With PBEsol, we obtain for Os₂B₃ (osmium boride) (P6₃/mmc) a volume of 9.5 Å³/atom. Calculations on K (Im-3m) with optB86b-vdW yield a volume of 70.1 Å³/atom. Experiment gives K (Im-3m) a volume of 71.77 Å³/atom (66 K, diffraction). Calculations on LaAg2SnGe (I4mm) with r2SCAN yield a volume of 22.8 Å³/atom. Calculations on B8 O23 Po1 Sb8 Sr24 (Amm2) with r2SCAN yield a volume of 22.1 Å³/atom. With PET-OMat-S (machine-learned potential), we obtain for O3 Si1 Sn1 (R-3) a volume of 14.0 Å³/atom. Calculations on Sn2GeC (I-42d) with SevenNet-0 (machine-learned potential) yield a volume of 22.0 Å³/atom. With r²SCAN+U, we obtain for distorted trirutile CrTa₂O₆ a volume of 11.6 Å³/atom. Experiment gives CrTa2O6 (P21/c) a volume of 11.64 Å³/atom (diffraction). Calculations on Sc₂Mg₅N (scandium magnesium nitride) (R-3m) with r2SCAN yield a volume of 20.3 Å³/atom. With r2SCAN, we obtain for Ag2 Cu1 O7 P2 (C2/c) a volume of 13.4 Å³/atom. Calculations on MgHg₂Be₂Te₅ (magnesium mercury beryllium telluride) (R3m) (pressure: 3 GPa) with PET-MAD-S 1.6 (machine-learned potential) yield a volume of 28.0 Å³/atom. Calculations on C22H46N6S2 (P-1) with r²SCAN+rVV10 yield a volume of 8.0 Å³/atom. With r2SCAN, we obtain for Zr₃CoAl₂C (zirconium cobalt aluminum carbide) (Fd-3m) a volume of 15.8 Å³/atom. With r2SCAN, we obtain for FeNi₂ZnN (iron nickel zinc nitride) (P4/mmm) a volume of 10.6 Å³/atom. Calculations on NiSe₂ (nickel selenide) (P-3m1) ((0001)-plane biaxial strain: +2.4%) with r²SCAN+D3(BJ) yield a volume of 18.3 Å³/atom. Measurements on unstrained NiSe2 (Pa-3) find a volume of 17.67 Å³/atom (diffraction). Calculations on cubic perovskite BaNbO₃ with r2SCAN yield a volume of 13.8 Å³/atom. Experimentally, it has a volume of 13.18 Å³/atom (diffraction). Calculations on the Mg-Y-Au-Ga compound MgYAuGa (F-43m) (-1% [110] uniaxial strain) with PBEsol yield a volume of 19.8 Å³/atom. Calculations on Al3 As2 P1 (Imm2) with r2SCAN yield a volume of 22.0 Å³/atom. With r²SCAN+rVV10, we obtain for Br5 F1 Hg3 (P-1) a volume of 29.6 Å³/atom. Calculations on Bi2 O8 Sb1 Ta1 (P2/c) with PBEsol yield a volume of 15.7 Å³/atom. With r2SCAN, we obtain for Hf₆CoSb₂ (hafnium cobalt antimonide) (P-62m) a volume of 20.4 Å³/atom. Calculations on Sr₂In₆Ge (strontium indium germanide) (P-3m1) with MACE-MPA-0 (machine-learned potential) yield a volume of 28.5 Å³/atom. With PBEsol, we obtain for AgAu₂O₂ (silver gold oxide) (C2/m) a volume of 16.1 Å³/atom. With r²SCAN+rVV10, we obtain for the Y-Co-Bi compound Y₅CoBi₂ (Pnma) a volume of 27.3 Å³/atom. Calculations on the Sr-Mg-Ag-Sn compound SrMgAgSn₂ (I-4m2) with OFR2 yield a volume of 25.7 Å³/atom.